At the r2SCAN+rVV10 with HSE06 band edges level, In2Se3-oct/PtTeS bilayer (remark: this method failed a lab check: barrier for holes) shows a hole barrier from PtTeS into In₂Se₃-oct of 0.482 eV.
At the r²SCAN level, PdCu2Ga8 [C2/m] shows a real part ε1 of the complex permittivity for 633 nm light of -28 and an ε″(633 nm) of 29.
At the r²SCAN level, YAl3N4 [Cm] (at 600 K) shows a κph of 13 W m⁻¹ K⁻¹, an isotopically pure lattice thermal conductivity of 13 W m⁻¹ K⁻¹, a lattice thermal conductivity at a grain size of 100 nm of 9.2 W m⁻¹ K⁻¹, a lattice contribution to the thermal diffusivity of 4.1 mm²/s, a volumetric specific heat at constant volume of 3.04 MJ/(m³ K) and a mode-heat-capacity-weighted average anharmonic linewidth as a percentage of frequency of 1.4.
At the r2SCAN+U shifted to the HSE06 gap level, lanthanum chromium borate [R32] shows a RI (long-wavelength limit) of 1.90, an ε_inf of 3.59, an index of refraction n for 589 nm light of 1.93, a Δn (long-wavelength limit) of 0.079, a double refraction for 589 nm light of 0.085 and a νd of 41.
Experiment gives CrB2 (P6/mmm) an ordered moment of 0.5 μB (for Cr, in a cycloidal order, by neutron scattering, on a very thin sample). According to r²SCAN, chromium diboride [R3̄m] (remark: the magnetic order is undecided) has a largest local moment of 0.31 μB, a μ_0M_s of 0.00 T, an absolute value of the spin polarization at EF of 0.00 % and a ferromagnetic stabilization energy relative to the lowest competing magnetic order of -2 meV per magnetic atom.
At the r2SCAN+rVV10 level, K₄U₃ZrS₈ [R3̄m] shows a formation energy relative to the convex hull of 21 meV per atom, a cohesive energy of 5.03 eV per atom, a ρ_calc of 4.98 g cm⁻³ and a DFT+SOC formation energy of -1.748 eV per atom.
At the r²SCAN level, LiBrF₂ [R3̄m] shows an electron effective mass m* of 0.85 m_0.
At the r²SCAN level, Y₂Ge [P6̄2m] shows a μ_0M_s of 0.30 T and a spin polarization ratio at the Fermi level of 80 %.
At the r2SCAN with spin–orbit coupling level, holes in BTe [R-3m] shows a peak thermoelectric power factor per relaxation time at 300 K of 6.8 ×10¹⁰ W/(m K² s), a peak thermoelectric power factor per relaxation time at 600 K of 18 ×10¹⁰ W/(m K² s) and a peak thermoelectric power factor per relaxation time at 900 K of 30 ×10¹⁰ W/(m K² s).
According to r²SCAN, BaCaPtGa [Amm2] has an average Bader charge of Ba of 1.16 e, an average Bader charge of Ca of 1.31 e, an average Bader charge of Pt of -1.79 e and an average Bader charge of Ga of -0.69 e.
According to r2SCAN+rVV10, TlPbGeCl₅ [C2/c] has a formation energy relative to the convex hull of 93 meV per atom, a cohesive energy of 3.15 eV per atom, a ρ_calc of 4.42 g cm⁻³ and a DFT+SOC formation energy of -1.081 eV per atom.
According to r2SCAN+rVV10, TlCeI₄ [C2/m] has a magnetic moment at the Ce site of 1.03 μB.
According to r²SCAN, Cu₂Pt [Fd3̄m] has an average volume per atom of 12.6 Å³ per atom.
At the r2SCAN+rVV10 level, ordered InAs₀.₇₅P₀.₂₅ [I4̄2m] shows a shear elastic modulus of 30 GPa and a Young's modulus of 77 GPa.
According to r2SCAN+rVV10, Bi2MgSe4 [R-3m] (at 300 K) has a lattice contribution to the thermal conductivity parallel to a of 2.6 W m⁻¹ K⁻¹, a lattice thermal conductivity along the b axis of 2.6 W m⁻¹ K⁻¹ and a lattice thermal conductivity κl in the c direction of 0.80 W m⁻¹ K⁻¹.
In experiments on TiFe (Pm-3m), the formation enthalpy is -0.233 eV per atom (at 298 K, by solution calorimetry). According to optB88-vdW, TiFe [Pm3̄m] has a ΔEf of -0.48 eV per atom.
At the r²SCAN level, LaYZn₂In₂ [P3̄m1] shows an average Bader charge of La of 1.38 e, an average Bader charge of Y of 1.57 e, an average Bader charge of Zn of -0.55 e and an average Bader charge of In of -0.92 e.
In experiments on CuInS2 (I-42d), the band gap is 1.5 eV (tetragonal, direct) and the density is 4.75 g/cm³ (chalcopyrite). At the r2SCANh level, roquesite (copper indium sulfide) shows a theoretical min. direct gap of 1.09 eV, a ρ_calc of 4.75 g cm⁻³ and a ΔE vs. competing phases of -68 meV per atom.
At the r2SCAN with spin–orbit coupling level, hole carriers in cadmium indium selenide [I4̄2m] shows a peak thermoelectric power factor per relaxation time at 300 K of 8.8 ×10¹⁰ W/(m K² s), a peak thermoelectric power factor per relaxation time at 600 K of 30 ×10¹⁰ W/(m K² s) and a peak thermoelectric power factor per relaxation time at 900 K of 53 ×10¹⁰ W/(m K² s).
At the r2SCAN+rVV10 level, HfHTeBr [R3m] shows a mh* (ab plane) of 0.58 m_0 and a hole effective mass along the c axis of 1.6 m_0.
According to r2SCAN+rVV10 and r2SCAN, Zn3Te2Se [Cc] (remark: signs depend on the cell's orientation) has a piezo constant e31 of -0.01 C/m2, a piezo constant e32 of -0.01 C/m2, a piezo constant e33 of 0.05 C/m2 and a piezo constant e35 of 0.00 C/m2.
According to r2SCAN+rVV10, MgMnSe₂ [R3m] has a formation energy relative to the convex hull of 33 meV per atom, a cohesive energy of 3.84 eV per atom and a ρ_calc of 3.88 g cm⁻³.
According to SOGGA, MoSi2-type Au₂Al (-1% biaxial strain in the (001) plane) has a lowest optical phonon frequency at Γ (imaginary shown as negative) of 96.70 1/cm.
According to r2SCAN+rVV10, Th₇Te₁₂ [P6̄] has a bulk modulus B of 75 GPa.